Calculated properties

At the r2SCAN+rVV10 level, Br3In (space group C2/m) shows a layer thickness d (between outermost atomic centres) of 3.11 Å, a lattice strain on going from bulk to free-standing monolayer of 0.0 %, a centre-to-centre layer separation in the crystal of 6.31 Å and a closest interlayer contact distance of 3.87 Å.
At the PET-MAD-S 1.6 (machine-learned potential) level, GaAl2PSb2 (space group Imm2) (remark: without LO-TO splitting) shows a highest Γ-point phonon frequency of 412 cm⁻¹.
At the r2SCAN+U level, Mn5O8Sn (space group P1) shows an effective density of states in the valence band at 300 K of 5.5e+20 cm^-3, a VB1–VB2 splitting in the spin channel of the VBM of 0.01 eV and an absolute energy difference between the majority- and minority-spin VBMs of 0.00 eV.
According to r2SCAN meta-GGA, Ga3NbPd12 (space group P4/mmm) has an unscreened plasma energy of the conduction electrons of 3.18 eV, a lowest principal unscreened plasma frequency of 2.32 eV, a Q_LSP (−ε′/ε″) at 633 nm of 0.11, an opaque-surface solar absorptance α_sol of 38 %, a light transmittance τv of a 10 nm layer of 14 % and a width of the hyperbolic region of 0.00 eV.
According to r2SCAN+U+rVV10, RbNaMnBr4 (space group P21/m) has a mean Bader effective charge QB of Rb of 0.86 e, a mean Bader effective charge QB of Na of 0.89 e, a mean Bader effective charge QB of Mn of 1.28 e and a mean Bader effective charge QB of Br of -0.76 e.
According to r2SCAN meta-GGA, Ag3Mo2Rh3 (space group Amm2) has a formation energy from the elements of 0.31 eV per atom.
According to r2SCAN+U, CrO3V (space group R3c) has a calculated bandgap of 1.54 eV.
According to r2SCAN meta-GGA, O4SSr (space group I41/a) has a magnitude of e²qQ/h at the S site of 0.249 MHz, a highest NQR transition frequency for S of 0.124 MHz, an EFG Vzz (O) of 13.9 ×10²¹ V/m², an EFG asymmetry parameter η at the O site of 0.11, a magnitude of e²qQ/h at the O site of 8.60 MHz and a highest NQR transition frequency for O of 2.57 MHz. Measurements on O4SSr (Pnma) find a quadrupole coupling of 1.31 MHz (for S, for ³³S, by solid-state NMR).
According to r2SCAN meta-GGA, MnO2SSeSr2Zn (space group P3m1) (superlattice period 1 + 1) has a calculated bandgap of 1.81 eV.
According to r2SCAN meta-GGA, Hf4Zn (space group I4/mmm) has a number of interstitial electrons per formula unit of 0.23.
According to r2SCAN meta-GGA, a neutral Te vacancy defect (Vac_Te) (site 2 of 3) in STe3Zn4 (space group P1) (32-atom supercell, referenced to the pure elements) has a formation enthalpy of 3.43 eV.
At the r2SCAN+rVV10 level, cubic MnS(100) with a CsCl-type TbMg(100) overlayer (remark: this method failed a lab check: work of separation) shows a work of separation of 1.96 J m⁻².
At the HSE06 hybrid DFT level, BaSbBi (space group Cmmm) (at 4.5 GPa) (remark: doubtful) shows an electronic density of states near the Fermi level (within about 0.2 eV) of 0.314 states/eV per atom.
At the r2SCAN+rVV10 level, rock-salt CaSe(210) surface (top layer CaSe, then CaSe) shows a surface relaxation Δz of the outer Ca atoms (relative to the slab center, outward positive) of -0.15 Å and a surface relaxation Δz of the outer Se atoms (relative to the slab center, outward positive) of 0.06 Å.
According to r2SCAN meta-GGA, In3AlN4 (space group Cm) has a net spin moment of 0.00 Bohr magnetons per atom.
At the r2SCAN meta-GGA level, Ti2CN (space group P4/mmm) shows a shortest Ti–C bond length of 2.14 Å and a shortest Ti–N bond length of 2.14 Å.